Computed values

cubic CaNiF<sub>3</sub> (Pm-3m) by AM05 → electronic DOS in a window of about ±0.2 eV centered on the Fermi energy 0.371 states/eV per atom, spin polarisation in the vicinity of the Fermi level -80.82 %, maximum atom-resolved spin moment 1.102 Bohr magnetons
NaCl-type yttrium monosulfide by PBE → electronic DOS in a window of about ±0.2 eV centered on the Fermi energy 0.460 states/eV per atom, mean Fermi velocity ⟨v<sub>F</sub>⟩ 8.638 10⁵ m/s, Drude ħω_p (rms average over x, y and z) 6.729 eV, direction-averaged resistivity scaling figure of merit (ρ<sub>0λ</sub>) 10.07 10⁻¹⁶ Ω m²
hcp lithium metal, (0001)-oriented surface, 15.0 Å film by LDA → electronic DOS in a window of about ±0.2 eV centered on the Fermi energy 0.523 states/eV per atom
Ti2AlC MAX phase (P63/mmc), -2% biaxial strain in the (0001) plane by vdW-DF → electronic DOS in a window of about ±0.2 eV centered on the Fermi energy 0.371 states/eV per atom
tetragonal NbRuN (P4/nmm) by vdW-DF → electronic DOS in a window of about ±0.2 eV centered on the Fermi energy 0.693 states/eV per atom
tetragonal Ge<sub>2</sub>SiC (P-4m2), -1.5% biaxial strain in the (001) plane by r2SCAN → electronic DOS in a window of about ±0.2 eV centered on the Fermi energy 0.046 states/eV per atom, energy relative to the unstrained structure 5.456 meV/atom, mean biaxial stress (tension positive) -3.546 GPa
orthorhombic Si<sub>3</sub>CSn<sub>2</sub> (Imm2) by AM05 → electronic DOS in a window of about ±0.2 eV centered on the Fermi energy 0.127 states/eV per atom
tetragonal CoNiGe<sub>2</sub> (P4/mmm), on the lattice of CoNiSi2 by r2SCAN → electronic DOS in a window of about ±0.2 eV centered on the Fermi energy 0.522 states/eV per atom, mean Fermi velocity ⟨v<sub>F</sub>⟩ 4.715 10⁵ m/s, Drude ħω_p (rms average over x, y and z) 6.067 eV, ħω_p,ab 6.274 eV, unscreened plasma frequency along c 5.630 eV, direction-averaged resistivity scaling figure of merit (ρ<sub>0λ</sub>) 8.066 10⁻¹⁶ Ω m²
trigonal Hf<sub>2</sub>ZrCN<sub>2</sub> (P3m1) by r²SCAN+SOC → electronic DOS in a window of about ±0.2 eV centered on the Fermi energy 0.258 states/eV per atom
AlB2-type yttrium diboride, +1.5% uniaxial strain along [1-100] by optB88-vdW → electronic DOS in a window of about ±0.2 eV centered on the Fermi energy 0.308 states/eV per atom, mean Fermi velocity ⟨v<sub>F</sub>⟩ 6.091 10⁵ m/s
Ru2Rh (P-3m1) by PBE → electronic DOS in a window of about ±0.2 eV centered on the Fermi energy 1.101 states/eV per atom, mean Fermi velocity ⟨v<sub>F</sub>⟩ 5.171 10⁵ m/s
LiCu2Si (Fm-3m) by WC → electronic DOS in a window of about ±0.2 eV centered on the Fermi energy 0.222 states/eV per atom, mean Fermi velocity ⟨v<sub>F</sub>⟩ 10.68 10⁵ m/s
NbRh (P4/mmm) by PBEsol → electronic DOS in a window of about ±0.2 eV centered on the Fermi energy 0.806 states/eV per atom, mean Fermi velocity ⟨v<sub>F</sub>⟩ 6.207 10⁵ m/s, Hill-averaged shear modulus G<sub>H</sub> 90.20 GPa, E<sub>Hill</sub> 241.0 GPa, elastic stiffness c11 399.0 GPa, elastic stiffness c12 135.3 GPa
tetragonal Ti<sub>2</sub>MoRu (P4/mmm) by PBE → electronic DOS in a window of about ±0.2 eV centered on the Fermi energy 0.829 states/eV per atom, mean Fermi velocity ⟨v<sub>F</sub>⟩ 4.676 10⁵ m/s
FeB-type titanium monosilicide, -3.6% uniaxial strain along [010], other dimensions held by LDA → electronic DOS in a window of about ±0.2 eV centered on the Fermi energy 0.342 states/eV per atom
C54 titanium disilicide (Fddd), at 8 GPa by PBEsol → electronic DOS in a window of about ±0.2 eV centered on the Fermi energy 0.353 states/eV per atom, Hill-averaged shear modulus G<sub>H</sub> 134.0 GPa, E<sub>Hill</sub> 324.3 GPa, Hill-averaged Poisson ratio 0.210, speed of sound (longitudinal, polycrystalline) 9.130 km/s, shear sound speed (polycrystalline) 5.531 km/s [expt.: TiSi2 (Fddd): transverse speed of sound = 5.34 km/s (at room temperature, from the elastic constants, on a single crystal); TiSi2 (Fddd) at ambient pressure: shear modulus = 115 GPa, Young's modulus = 255.6 GPa (ceramic, 293 K, hot pressed, grain size 20-30 um), Poisson's ratio = 0.188 (single crystal, Hill average of Nakamura's measured elastic constants), longitudinal speed of sound = 8.629 km/s (single crystal, Hill average of Nakamura's measured single-crystal elastic constants)]
beta-lithium aluminide, +2% uniaxial strain along [110], other dimensions held by r2SCAN → electronic DOS in a window of about ±0.2 eV centered on the Fermi energy 0.134 states/eV per atom, energy relative to the unstrained structure 2.100 meV/atom, σ<sub>uniaxial</sub> (tensile > 0) 2.103 GPa
tetragonal HfNbC<sub>2</sub> (I4<sub>1</sub>/amd), on the lattice of HfZrC2 by r2SCAN → electronic DOS in a window of about ±0.2 eV centered on the Fermi energy 0.283 states/eV per atom
hcp iron (P6<sub>3</sub>/mmc), +1.5% biaxial strain in the (10-10) plane by LDA (remark: doubtful) → electronic DOS in a window of about ±0.2 eV centered on the Fermi energy 1.306 states/eV per atom, mean Fermi velocity ⟨v<sub>F</sub>⟩ 3.549 10⁵ m/s
anti-CdI2-type tantalum hemicarbide by WC → electronic DOS in a window of about ±0.2 eV centered on the Fermi energy 0.234 states/eV per atom
cubic AuGa<sub>2</sub> (Fm-3m), -1.5% uniaxial strain along [001] by PBE+D4 → electronic DOS in a window of about ±0.2 eV centered on the Fermi energy 0.310 states/eV per atom, mean Fermi velocity ⟨v<sub>F</sub>⟩ 11.07 10⁵ m/s, energy relative to the unstrained structure 0.684 meV/atom, σ<sub>uniaxial</sub> (tensile > 0) -0.773 GPa
alpha-Zr (P63/mmc) by PBE → electronic DOS in a window of about ±0.2 eV centered on the Fermi energy 1.009 states/eV per atom, mean Fermi velocity ⟨v<sub>F</sub>⟩ 3.361 10⁵ m/s, Drude ħω_p (rms average over x, y and z) 4.148 eV, ħω_p,ab 3.975 eV, unscreened plasma frequency along c 4.473 eV, direction-averaged resistivity scaling figure of merit (ρ<sub>0λ</sub>) 12.70 10⁻¹⁶ Ω m²
cubic vanadium (V) (Im-3m) by PBE → electronic DOS in a window of about ±0.2 eV centered on the Fermi energy 1.798 states/eV per atom, mean Fermi velocity ⟨v<sub>F</sub>⟩ 3.897 10⁵ m/s, Drude ħω_p (rms average over x, y and z) 8.080 eV, direction-averaged resistivity scaling figure of merit (ρ<sub>0λ</sub>) 3.490 10⁻¹⁶ Ω m² [expt.: plasma energy = 5.16 eV (Drude fit by eye to infrared optical constants)]
tetragonal K<sub>2</sub>CuBr<sub>4</sub> (P4/mmm), on the lattice of K2PdBr4 by PBEsol (remark: doubtful) → electronic DOS in a window of about ±0.2 eV centered on the Fermi energy 0.355 states/eV per atom, maximum atom-resolved spin moment 0.261 Bohr magnetons
cubic MgPdSb (F-43m), on the lattice of MgNiSb by LDA → electronic DOS in a window of about ±0.2 eV centered on the Fermi energy 0.346 states/eV per atom, mean Fermi velocity ⟨v<sub>F</sub>⟩ 9.211 10⁵ m/s
trigonal TaWMoP<sub>3</sub> (P3m1) by PBEsol → electronic DOS in a window of about ±0.2 eV centered on the Fermi energy 0.429 states/eV per atom, Hill-averaged shear modulus G<sub>H</sub> 139.1 GPa, E<sub>Hill</sub> 348.6 GPa, elastic stiffness c11 344.1 GPa, elastic stiffness c12 138.5 GPa, elastic stiffness c13 178.7 GPa
LiMgIn2 (F-43m), at 1.5 GPa by optB88-vdW → electronic DOS in a window of about ±0.2 eV centered on the Fermi energy 0.491 states/eV per atom, mean Fermi velocity ⟨v<sub>F</sub>⟩ 9.446 10⁵ m/s
tetragonal Ti<sub>3</sub>HfCN<sub>3</sub> (P4mm) by r²SCAN+SOC → electronic DOS in a window of about ±0.2 eV centered on the Fermi energy 0.347 states/eV per atom
AlB2-type scandium diboride (P6/mmm) by SCAN → electronic DOS in a window of about ±0.2 eV centered on the Fermi energy 0.283 states/eV per atom, mean Fermi velocity ⟨v<sub>F</sub>⟩ 6.280 10⁵ m/s
beta-FeB (Pnma), -1% biaxial strain in the (001) plane by PBEsol → electronic DOS in a window of about ±0.2 eV centered on the Fermi energy 0.807 states/eV per atom, spin polarisation in the vicinity of the Fermi level -73.67 %, maximum atom-resolved spin moment 1.206 Bohr magnetons [expt.: unstrained FeB (Pnma): ordered moment = 1.1 μB (for Fe, 4 K, magnetisation)]
rhombohedral TiVC (R3m) by PBEsol → electronic DOS in a window of about ±0.2 eV centered on the Fermi energy 0.850 states/eV per atom, mean Fermi velocity ⟨v<sub>F</sub>⟩ 2.767 10⁵ m/s, Hill-averaged shear modulus G<sub>H</sub> 46.13 GPa, E<sub>Hill</sub> 127.7 GPa, elastic stiffness c11 333.1 GPa, elastic stiffness c12 120.7 GPa
fluorite-type AuIn<sub>2</sub>, +1% uniaxial strain along [001], other dimensions held by PBE → electronic DOS in a window of about ±0.2 eV centered on the Fermi energy 0.352 states/eV per atom, mean Fermi velocity ⟨v<sub>F</sub>⟩ 11.65 10⁵ m/s, energy relative to the unstrained structure 0.121 meV/atom, σ<sub>uniaxial</sub> (tensile > 0) 0.729 GPa